Simulation summary

Task: estimate the r2SCAN with HSE06 band edges result for yttrium-site magnesium (Mg(Y)) in tetragonal yttrium molybdate (Y2Mo3O12) (P-42_1m, No. 113).
Answer: acceptor ionization energy (0/-1) 1.39 eV and (0/-1) defect level below the bottom of the conduction band 3.63 eV

Q: What does r²SCAN give for ScMoFe (Imma) (remark: metallic, and in good metals electrons carry most of the heat)?
A: The B/G ratio is 2.36, the longitudinal elastic wave velocity (vl) is 5.53 km/s, the shear-wave speed cs is 2.88 km/s, the Debye sound velocity vD is 3.22 km/s, the Debye temp. is 377 K and the theoretical minimum κL is 0.97 W/m·K.

Task: estimate the r²SCAN result for rhombohedral CaPd(BO3)2 (R-3, No. 148).
Answer: static relative permittivity 9.7

Q: What does r2SCAN with spin–orbit coupling give for conduction electrons in aluminate sodalite Cd4Al6O12S?
A: The Seebeck coefficient at 900 K and a carrier concentration of 1e+18 cm⁻³ is -519 μV/K, the Seebeck coefficient at 900 K and a carrier concentration of 1e+19 cm⁻³ is -323 μV/K and the Seebeck coefficient at 900 K and a carrier concentration of 1e+20 cm⁻³ is -144 μV/K.

Task: estimate the r²SCAN result for tetragonal NdZnAsO (P4/nmm, No. 129) (temp. 300 K).
Answer: median speed of heat-carrying phonons along the lowest-κ direction 1.9 km/s and median τph (heat carriers, lowest-κ direction) 41 ps

Q: What does GGA-PBEsol give for cubic lithium hexafluorotantalate (LiTaF6) (Fm-3m, No. 225)?
A: The static relative permittivity is 6.0.

Q: What does r2SCAN+rVV10 with HSE06 band edges give for Pmmn Ag3Sn(100) on R-3m Ba3Nb2O8(0001) (remark: this method failed a lab check: a barrier's change between two metals on one substrate)?
A: The φBn is 2.80 eV and the φBp is 3.39 eV.

Task: estimate the r²SCAN result for tetragonal Hf3Si2 (P4/mbm, No. 127).
Answer: electric field gradient (EFG) Vzz at silicon nuclei 1.97 ×10²¹ V/m² and Si-site field-gradient asymmetry parameter 0.26

Task: estimate the r²SCAN result for La2RuZn (Amm2).
Answer: Zn NQCC (absolute value) 17.1 MHz and highest nuclear quadrupole resonance frequency of zinc 4.65 MHz

Q: What does r²SCAN give for cubic V6CrAl (Pm-3, No. 200)?
A: The imaginary dielectric function ε2 (interband only) at 0.5 eV is 105, the imaginary dielectric function ε2 (interband only) at 0.75 eV is 75, the imaginary dielectric function ε2 (interband only) at 1 eV is 67, the imaginary dielectric function ε2 (interband only) at 1.25 eV is 52, the imaginary dielectric function ε2 (interband only) at 1.5 eV is 43 and the imaginary dielectric function ε2 (interband only) at 2 eV is 29.

Q: What does r2SCAN+U give for monoclinic Sr4LaFe4CrO15 (Cm, No. 8)?
A: The splitting between the top valence band and the next same-spin band is 0.08 eV.

Task: estimate the r²SCAN result for Sr5Al10Si14O48 (P1).
Answer: me* 0.57 m_e

Task: estimate the DD-r2SCANH result for Cd3S2Se (P63mc).
Answer: calculated lowest direct band-gap energy E_dir 2.018 eV

Task: estimate the HSE result for orthorhombic MnCoB2 (Pmc2_1, No. 26) (pressurized to 6 GPa) (remark: doubtful: the cell isn't fully relaxed).
Answer: magnetic moment 1.16 μ_B/atom
In experiments on Co0.5Mn0.5B (alloy, Pnma) at ambient pressure, the saturation moment per atom is 0.4245 μB (VSM).

Q: What does DD-RSH-CAM give for titanium-site indium (In(Ti)) in rutile titanium(IV) oxide (remark: further charges may be stable)?
A: The zero-phonon transition energy for electron capture by the q = 0 defect is 3.21 eV, the relaxation energy for electron capture in charge state 0 is 1.53 eV, the average phonon energy ⟨ħω⟩ for electron trapping at a defect of charge 0 is 57 meV, the Huang–Rhys factor S (lower bound, electron capture, q = 0) is 26.8, the classical barrier for nonradiative electron capture in the 0 charge state is 0.47 eV and the PL band maximum ħω_max for radiative capture of a CBM electron in charge state 0 is 1.69 eV.

Q: What does r2SCAN+rVV10 with HSE06 band edges give for trigonal Ge2Sb2Te5(0001)/trigonal BaMg2Sb2(0001)?
A: The valence-band edge of Ge2Sb2Te5 above that of BaMg2Sb2 is -0.37 eV and the conduction-band edge of Ge2Sb2Te5 above that of BaMg2Sb2 is -1.21 eV.